{"compound": "trigonal ZrTi2S4Se2", "space_group": "#156", "system": "(0001)-plane biaxial strain: -0.5%", "method": "rVV10", "volume [Å³ per atom]": 21.6}
{"compound": "tetragonal Ru5ScY4", "space_group": "#123", "system": "neutral yttrium vacancy (V_{Y}), 2g position, fractional coordinates 0, 0, 0.19, Y-rich chemical potential", "method": "DFT (r2SCAN)", "unrelaxed formation energy [eV]": 5.20}
{"compound": "CaAu6Bi2", "space_group": "P3m1", "method": "DFT (r2SCAN)", "bulk modulus [GPa]": 101}
{"compound": "monoclinic SnTiZr2O8", "space_group": "#3", "method": "hybrid DFT (HSE06)", "theoretical least direct gap [eV]": 4.68, "theoretical band gap with spin-orbit coupling [eV]": 4.61}
{"compound": "full-Heusler SnHfRu2", "method": "DFT (r2SCAN)", "colour CIELAB (L*)": 77, "colour CIELAB (a*)": -1, "colour CIELAB (b*)": 8, "colour CIELAB (C*)": 8}
{"compound": "hexagonal thallium cobalt trichloride", "space_group": "#194", "system": "(10-10)-plane biaxial strain: -2.4%", "method": "DFT (PBEsol)", "lattice constant c [Å]": 5.555, "density [g/cm³]": 5.590, "mean distance to the nearest neighbour [Å]": 2.552, "shortest distance from Co to its first shell of neighbours [Å]": 2.356, "longest distance from Co to its first shell of neighbours [Å]": 2.385, "strain normal to the (10-10) plane [%]": 1.902, "measured": "unstrained TlCoCl3 (P63/mmc): a = 6.907, c = 5.981 Å (X-ray powder photographs)"}
{"compound": "monoclinic Mg2Ca5Sr4", "space_group": "#10", "method": "DFT (r2SCAN)", "mean Bader basin volume (Sr) [Å³]": 30.4, "mean Bader basin volume (Ca) [Å³]": 50.5, "mean Bader basin volume (Mg) [Å³]": 57.3}
{"compound": "tetragonal CoZn3N", "space_group": "#123", "method": "LDA (VWN)", "net magnetic moment [μB per atom]": 0.09}
{"compound": "Sr3SiO", "space_group": "Pnma", "system": "O on Si's site", "method": "r2SCAN+rVV10 with HSE06 band edges", "remark": "further charges may be stable", "zero phonon line (hole capture at charge 0) [eV]": 0.38, "relaxation energy (hole capture at charge 0) [eV]": 0.26, "mean phonon energy (hole capture at charge 0) [meV]": 30, "lower bound on the Huang Rhys factor (hole capture at charge 0)": 8.7, "classical barrier to nonradiative capture (hole capture at charge 0) [eV]": 0.01}
{"compound": "tetragonal CuMgSc2", "space_group": "#123", "method": "DFT (r2SCAN)", "remark": "metallic, and in good metals electrons carry most of the heat", "electronic thermal conductivity by Wiedemann Franz at 300 K (PBEsol) [W/(m K)]": 18, "bulk over shear modulus": 1.78, "longitudinal sound speed [km/s]": 5.54, "transverse sound speed [km/s]": 3.14, "mean sound speed [km/s]": 3.49, "Debye temperature [K]": 381, "minimum lattice thermal conductivity [W/(m K)]": 0.88}
{"compound": "triclinic InAu5Ag5", "space_group": "#2", "method": "DFT (r2SCAN)", "resistivity times mean free path along worst axis [×10⁻¹⁶ Ω m²]": 18.2}
{"compound": "AlTi2C MAX phase", "method": "DFT (PBEsol)", "density of states within about 0.2 eV of the Fermi level [states/eV per atom]": 0.335}
{"compound": "hexagonal Ni2Ag3O4", "space_group": "#194", "method": "DFT (r2SCAN)", "interband ε2 (0.5 eV)": 25, "interband ε2 (0.75 eV)": 10, "interband ε2 (1 eV)": 6.2, "interband ε2 (1.25 eV)": 6.3, "interband ε2 (1.5 eV)": 7.4, "interband ε2 (2 eV)": 8.6}
{"compound": "Ba(SCN)2", "space_group": "C2/c", "method": "hybrid DFT (HSE06)", "electronic permittivity": 3.07, "refractive index": 1.75, "birefringence": 0.285, "reflectance below the gap": 0.075, "electronic polarisability [Å³ per formula unit]": 14.9}
{"compound": "orthorhombic GaAg", "space_group": "#62", "method": "DFT (r2SCAN)", "field gradient Vzz (Ag) [×10²¹ V/m²]": -4.19, "field gradient's asymmetry (Ag)": 0.27, "field gradient Vzz (Ga) [×10²¹ V/m²]": -4.52, "field gradient's asymmetry (Ga)": 0.67, "quadrupole coupling size (Ga) [MHz]": 18.7, "highest NQR line (Ga) [MHz]": 10.0}
{"compound": "monoclinic AuIr2La6Te3", "space_group": "#12", "method": "r2SCAN+rVV10", "nearest neighbours (La–Ir) [Å]": 2.91, "nearest neighbours (La–Au) [Å]": 3.09, "nearest neighbours (La–Te) [Å]": 3.22}
{"compound": "YPd8Au2", "space_group": "C2/m", "method": "DFT (r2SCAN)", "absorption of a small sphere in water (400 to 700 nm) [μm²/μm³]": 17, "absorption of a small sphere in water (700 to 1350 nm) [μm²/μm³]": 4.5}
{"compound": "cubic IrMnTiSi", "space_group": "#216", "method": "DFT (r2SCAN)", "mean electron effective mass [electron masses]": 0.49}
{"compound": "TlTa(AsO4)2", "space_group": "P-3m1", "method": "hybrid DFT (HSE06)", "theoretical band gap [eV]": 4.58}
{"compound": "Y4Ti3O12", "space_group": "P-1", "system": "holes", "method": "HSE06 with spin–orbit coupling", "Seebeck coefficient at 600 K (doping 1e+18 per cm³) [μV/K]": 729, "Seebeck coefficient at 600 K (doping 1e+19 per cm³) [μV/K]": 530, "Seebeck coefficient at 600 K (doping 1e+20 per cm³) [μV/K]": 332, "Seebeck coefficient at 600 K (doping 1e+21 per cm³) [μV/K]": 137}
{"compound": "rhombohedral SnCd3Cl8", "space_group": "#166", "method": "r2SCAN+rVV10", "theoretical band gap [eV]": 2.67}
{"compound": "β-vanadium pentoxide", "space_group": "#11", "system": "sulfur dopant on an oxygen site (S_{O}), on the 2e position, fractional coordinates 0.68, 0.25, 0.0", "method": "DD-RSH-CAM", "remark": "further charges may be stable", "transition level above valence band (+4/+1) [eV]": 2.29, "transition level below conduction band (+4/+1) [eV]": 1.51}
{"compound": "AlBP2", "space_group": "R3m", "system": "at 4.5 GPa", "method": "hybrid DFT (HSE06)", "theoretical smallest direct gap [eV]": 2.520}
{"compound": "tetragonal AlCd3Ni4", "space_group": "#139", "system": "at the lattice parameters of Pd4Cd3Al", "method": "r2SCAN+rVV10", "theoretical band gap [eV]": 0.00}
{"compound": "cubic Mn4P6N12S", "space_group": "#217", "system": "T = 300 K", "method": "DFT (r2SCAN)", "isotopically pure lattice thermal conductivity [W/(m K)]": 26, "isochoric heat capacity [MJ/(m³ K)]": 2.02, "heat capacity weighted anharmonic linewidth percent of frequency": 0.74, "cubic forces at classical thermal displacements percent of harmonic": 12}
{"compound": "cubic Rb2GeW3O12", "space_group": "#212", "method": "DFT (r2SCAN)", "volume [Å³ per atom]": 14.4}
{"compound": "La5C2Br9", "space_group": "Pnma", "method": "r2SCAN with spin–orbit coupling", "valence spin splitting [meV]": 0.00, "valence spin splitting coefficient α [eV Å]": 0.00, "conduction spin splitting [meV]": 0.00, "conduction spin splitting coefficient α [eV Å]": 0.00}
{"compound": "tetragonal gadolinium disilicide", "space_group": "#141", "method": "DFT (r2SCAN)", "net magnetic moment [μB per atom]": 0.00}
{"compound": "TiPt2S5Se", "space_group": "P3m1", "method": "HSE06+SOC", "theoretical band gap [eV]": 0.48}
{"compound": "monoclinic Sc3Te2Se2", "space_group": "#12", "method": "DFT (r2SCAN)", "density [g/cm³]": 5.11, "energy above competing phases [meV/atom]": 19, "cohesive energy [eV/atom]": 4.79, "states at Fermi level [per eV per atom]": 0.33}
{"compound": "trigonal AlPtLaO6", "space_group": "#149", "system": "T = 600 K", "method": "DFT (r2SCAN)", "cubic forces at classical thermal displacements percent of harmonic": 22, "four phonon percent of heat carrying phonons scattering": 9, "tunnelling percent of conductivity": 15}
{"compound": "TaV5C6", "space_group": "C2/m", "system": "(010) surface, 13.3 Å film", "method": "WC", "remark": "doubtful: it includes the strain energy of another functional's geometry", "surface energy [J/m²]": 3.26}